Calculated properties

| compound | space group | case | theory | mean atomic volume [Å³ per atom] | experiment |
|---|---|---|---|---|---|
| β-FeSe | P4/nmm | - | r2SCAN+rVV10 | 21 | volume = 19.66 Å³/atom (295 K, diffraction) |
| InB$_3$Sb$_4$ | R3m | under 10 GPa | r2SCAN+SOC | 19 | - |